First-principles data

orthorhombic RuB2
functional: r2SCAN
shear modulus: 181 GPa
Young's modulus: 451 GPa
Poisson ratio: 0.25
density: 7.58 g/cm³
hydrostatic bulk modulus: 295 GPa
universal anisotropy index: 0.48
experiment: Young's modulus = 366 GPa (polycrystal, nanoindentation), density = 7.567 g/cm³ (X-ray), bulk modulus = 281 GPa (X-ray diffraction under pressure)

CaPtO3 [P6_322]
functional: r2SCAN
mean electron mass: 2.50 m_e

CaP2 [P2_1/c]
functional: r2SCAN
hole Frohlich coupling: 1.06
hole polaron binding: 28 meV
hole polaron mass: 0.90 m_e
mean longitudinal polar phonon: 26 meV

C8H19ClGaN [P-1]
functional: r2SCAN + SOC
valence spin splitting: 0.00 meV
valence spin splitting coefficient α: 0.00 eV Å
conduction spin splitting: 0.00 meV
conduction spin splitting coefficient α: 0.00 eV Å

LiBe2AlO4 [P3m1]
functional: r2SCAN
volume: 7.4 Å³/atom

CuC2NH2Br [P-1], holes in the valence band
functional: r2SCAN + SOC
remark: The undoped crystal's own electrons and holes change the coefficient by 10 μV/K or more up to 10¹⁹ per cm³ at 900 K, and the second set's often at heavier doping and lower temperature too. Those values hang on the gap, and on giving electrons and holes the same relaxation time. r2SCAN usually makes a gap too narrow. HSE06 gives these bands a gap of 2.04 eV
Seebeck coefficient at 600 K (doping 1e+18 per cm³): 782 μV/K
Seebeck coefficient at 600 K (doping 1e+19 per cm³): 591 μV/K
Seebeck coefficient at 600 K (doping 1e+20 per cm³): 392 μV/K
Seebeck coefficient at 600 K (doping 1e+21 per cm³): 193 μV/K

VRh [Cmmm]
functional: HSE06
lowest optical phonon at the zone centre (negative if imaginary): 155.0 cm⁻¹

cubic Sc2O3 [Ia-3], vacancy of O next to a vacancy of Sc
functional: r2SCAN
lowest energy found relative to the nearest pair (charge -1, 4.65 Å apart): 1.32 eV
lowest energy found relative to the nearest pair (charge -1, 4.8 Å apart): 0.98 eV

La2GaAlO6 [C2/m], n-type conduction
functional: r2SCAN + SOC
Seebeck coefficient at 600 K (doping 1e+18 per cm³): -543 μV/K
Seebeck coefficient at 600 K (doping 1e+19 per cm³): -346 μV/K
Seebeck coefficient at 600 K (doping 1e+20 per cm³): -163 μV/K
Seebeck coefficient at 600 K (doping 1e+21 per cm³): -44 μV/K

Be(H2PO2)2 [P4_12_12]
functional: r2SCAN+rVV10
elastic constant (C11): 38.7 GPa
elastic constant (C12): 25.7 GPa
elastic constant (C13): 17.5 GPa
elastic constant (C33): 25.0 GPa
elastic constant (C44): 14.4 GPa
elastic constant (C66): 9.2 GPa

Hf9InAl2 [P4/mmm]
functional: r2SCAN
absorption of a small sphere in water (400 to 700 nm): 14 μm²/μm³
absorption of a small sphere in water (700 to 1350 nm): 4.2 μm²/μm³

LaGaZn [C2/m], cell parameters taken from LaGaAl
functional: LDA
computed band gap: 0.00 eV

LiYI2Br2 [P2/m]
functional: PET-MAD-S 1.6+D3(BJ) (machine-learned potential)
energy of mixing from LiYI4 and LiYBr4 in the P2/m structure: 2.467 meV/atom

(011)-oriented Mg2Ir2Ge surface [Immm], terminated by a half layer of Ge over Ir
functional: r2SCAN
work function: 4.49 eV

W2IrCo [P4/mmm]
functional: LDA
computed band gap: 0.00 eV

cubic CaSe(100) with a SiC(110) (F-43m) overlayer
functional: r2SCAN+rVV10 with HSE06 band edges
valence offset (film less substrate): -0.13 eV
conduction offset (film less substrate): -0.76 eV

FePd5Se [P4/mmm]
functional: r2SCAN
net moment: 0.00 μB/atom

La2YAl2 [P4/mbm]
functional: r2SCAN
unscreened plasma energy of free electrons: 2.55 eV
lowest plasmon: 11.88 eV
plasmonic quality −ε1/ε2 at 633 nm: 0.02
sunlight absorbed by an opaque piece: 42 %
daylight through a 10 nm film: 31 %
width of hyperbolic range: 0.00 eV

Rb2K2RhO4 [C2/m]
functional: r2SCAN
net moment: 0.00 μB/atom

Y4Al4O11 [P1], Ni substituting for Al (Ni(Al))
functional: r2SCAN, against HSE06's band edges
defect's donor level, below the conduction-band bottom: 2.46 eV
defect's acceptor level, above the valence-band top: 0.62 eV
defect's deepest level, from the nearer band edge: 1.11 eV
peak of the defect's emission: 0.37 eV
defect's classical barrier to capture: 0.03 eV

Sc3Cu4Zn2 [C2/m]
functional: r2SCAN
shear modulus: 26.9 GPa
Young's modulus: 73.8 GPa
Poisson ratio: 0.37
density: 6.04 g/cm³
hydrostatic bulk modulus: 88.8 GPa
universal anisotropy index: 1.5

Ag2CdGeS4 [I-4], +2.25% biaxial strain in the (001) plane
functional: DD-RSH-CAM
computed band gap: 2.44 eV
experiment: unstrained Ag2CdGeS4 (Pna21): optical gap = 2.32 eV (at an unstated temperature, by diffuse reflectance spectroscopy)

BaCoO2 [P3121], (10-10) surface, 6.6 Å film
functional: PBEsol+U+SOC
surface ionization energy: 3.96 eV

Ta2PdGa3 [P63/mmc]
functional: r2SCAN
states at the Fermi level: 0.32 per eV per atom

LiBa4CuO4(CO3)2 [I-42m]
functional: r2SCAN
nearest neighbours (C–O): 1.28 Å
nearest neighbours (Cu–O): 1.85 Å
nearest neighbours (Li–O): 2.15 Å
nearest neighbours (Ba–O): 2.71 Å

K2UO2S2 [C2/m]
functional: r2SCAN shifted to the HSE06 gap + SOC
computed onset above band gap: 0.09 eV
onset of direct absorption at 10 per μm: 2.71 eV
direct absorption at 589 nm: 0.00 per μm
efficiency of an ideal solar cell 0.5 μm thick by direct absorption: 13.5 %

Pt5Zn4Ga [P4/mmm]
functional: PET-MAD-S 1.6 (machine-learned potential)
volume: 14.3 Å³/atom

Hf2OsIn [P4/mmm]
functional: PBEsol
remark: without LO-TO splitting
top optical phonon: 159 cm-1

Ca3Al3TaSi2O14 [P321]
functional: r2SCAN
remark: signs depend on the cell's orientation
second-harmonic coefficient (d11): -0.81 pm/V

In2AlSb3 [I-4m2], Sb self-interstitial (Sb(i))
functional: r2SCAN+rVV10 with HSE06 band edges
unpaired electrons (charge +2): 1
unpaired electrons (charge +1): 0.00
unpaired electrons (charge 0): 1
unpaired electrons (charge -1): 0.00

amorphous Al2O3, Rh on Al's site, mean over sites, Fermi level at the valence band's top, against fcc Rh and fcc Al
functional: r2SCAN
remark: the same calculation in HSE06 failed its lab check; a learned potential made the glass
formation energy (charge +1): 6.79 eV
formation energy (charge 0): 7.49 eV
formation energy (charge -1): 9.87 eV
formation energy (charge -2): 13.68 eV

Cd6Te5Se [Cm], (010) plane strained biaxially by +1.5%
functional: r2SCAN
energy relative to the unstrained cell: 3.036 meV/atom
mean in-plane stress, positive in tension: 0.956 GPa